Simulation summary

Crystal & Space group & System & Functional & Remark & Result & expt. \\
\hline
MoSi$_2$(001) contact on hexagonal CuI(11$\bar{2}$0) & - & - & r2SCAN+rVV10 with HSE06 band edges & this method failed a lab check: a barrier's change between two metals on one substrate & Schottky barrier Φ$_n$ 2.07 eV; Schottky barrier Φ$_p$ 0.53 eV & - \\
B19 PtV & No. 51 & - & r2SCAN & - & volume per atom 14.0 Å3/atom & PtV (P4/mmm): volume = 14.08 Å³/atom (diffraction) \\
half-Heusler NiSbY & - & - & r2SCAN with spin–orbit coupling & The undoped crystal's own electrons and holes change the coefficient by 10 μV/K or more up to 10¹⁹ per cm³ at 600 K and up to 10²⁰ at 900 K, and the second set's often at heavier doping and lower temperature too. Those values hang on the gap, and on giving electrons and holes the same relaxation time. HSE06 gives these bands a gap of 0.39 eV & intrinsic Seebeck coefficient at 300 K with DOS scattering 552 μV/K; intrinsic Seebeck coefficient at 600 K with DOS scattering 270 μV/K; intrinsic Seebeck coefficient at 900 K with DOS scattering 169 μV/K & - \\
MnV2ZrO6 & R3 & neutral Mn-on-Zr antisite, 40-atom cell & HSE06 & doubtful & calculated widest band gap in the vicinity of the Fermi level 0.734 eV & - \\
Y5Ge3 & P63/mcm & - & anisotropic Eliashberg theory in r2SCAN & - & superconducting transition temperature from anisotropic Eliashberg theory in r2SCAN, including any correction for spin-orbit coupling 0.0 K & - \\
GaRu$_4$Sc$_2$Tl & No. 123 & - & PET-MAD-S 1.6 (machine-learned potential) & - & bulk modulus 167 GPa & - \\
BaO$_2$Rb$_2$ & No. 60 & - & PBE0 & - & volume per atom 25.9 Å3/atom & - \\
SrPtZn2Ge & Imm2 & - & r2SCAN & - & ρλ along the worst axis 15.1 ×10⁻¹⁶ Ω m² & - \\